Computed values

Within GGA-PBEsol, Pd3In (Pm-3m) (-1.6% uniaxial strain along [110]) is found to have a volume of 15.6 Å³ per atom. Within PET-OMAD-S+D3(BJ) (machine-learned potential), SrMg2N2 (P-3m1) (-1% biaxial strain in the (0001) plane) is found to have a volume of 13.6 Å³ per atom. the Mn-Cu compound Mn₂Cu (Fmmm, no. 69) was studied in r²SCAN, where its volume equals 13.4 Å³ per atom. Y2AuGe (Amm2) was studied in AM05, where its volume equals 23.0 Å³ per atom. SrRu₂O₆ (strontium ruthenium oxide) (P3̄1m, no. 162) was studied in GGA-PBEsol, where its volume equals 13.5 Å³ per atom. Sr₆Ga₂N (strontium gallium nitride) (Fm3̄m, no. 225) was studied in r²SCAN, where its volume equals 32.8 Å³ per atom. Ba2LaRh (R3m) was studied in r²SCAN, where its volume equals 44.2 Å³ per atom. TlGa₁₅S₁₆ (thallium gallium sulfide) (P3m1, no. 156) was studied in HSE06+D3, where its volume equals 21.2 Å³ per atom. Within GGA-PBEsol, the Co-Ni-Ga compound CoNi₂Ga (P4/mmm, no. 123) is found to have a volume of 11.0 Å³ per atom. Within r²SCAN, TaMoRuCo2Rh3 (Pm) is found to have a volume of 13.4 Å³ per atom. Na₂MnP₅O₁₅ (P2₁/m, no. 11) was studied in r2SCAN+U, where its volume equals 13.0 Å³ per atom. When it is measured, the volume is 12.99 Å³/atom (diffraction). Within r2SCAN+rVV10, Ge₂AsTe₆ (C2/c, no. 15) is found to have a volume of 28.4 Å³ per atom. Cu2MgSiSe4 (I-42m) was studied in r²SCAN, where its volume equals 21.9 Å³ per atom. Experimentally, Cu2MgSiSe4 (Pmn21) has a volume of 21.98 Å³/atom (293 K, diffraction). Within HSE06, K₂Cd₂OSe₂ (C2/m, no. 12) (under biaxial strain of -3% in the (010) plane) is found to have a volume of 24.7 Å³ per atom. Within r²SCAN, the Mn-Au-In compound MnAu₆In (C2/m, no. 12) is found to have a volume of 17.7 Å³ per atom. the Cr-Fe-Co-Al compound Cr₂FeCoAl₈ (I4/mmm, no. 139) was studied in PET-OMat-S (machine-learned potential) (remark: not the ground state), where its volume equals 13.6 Å³ per atom. Zn₃AlSb₃ (zinc aluminum antimonide) (C2/c, no. 15) was studied in r2SCAN+rVV10, where its volume equals 25.4 Å³ per atom. Ca2ZrTiN4 (P4mm) was studied in GGA-PBEsol, where its volume equals 14.4 Å³ per atom. the Rh-Co-Ir compound RhCo₅Ir₃ (Imm2, no. 44) was studied in MACE-MPA-0 (machine-learned potential), where its volume equals 12.7 Å³ per atom. Ruddlesden-Popper distrontium iridium tetroxide was studied in r²SCAN, where its volume equals 13.9 Å³ per atom. Experimentally, Sr2IrO4 (I41/acd) has a volume of 13.89 Å³/atom (diffraction). Mn₃Co₄Ge (manganese cobalt germanide) (P4/mmm, no. 123) was studied in SOGGA, where its volume equals 11.2 Å³ per atom. Li₂Cu₂O₃ (lithium copper oxide) (P2/m, no. 10) was studied in r²SCAN, where its volume equals 9.7 Å³ per atom. Within HSE06, Mg₅HgS₄Se₂ (P3m1, no. 156) is found to have a volume of 24.3 Å³ per atom. Cu2InGa4 (C2/m) (-1.5% biaxial strain in the (100) plane) was studied in PET-OMAD-S (machine-learned potential), where its volume equals 16.7 Å³ per atom.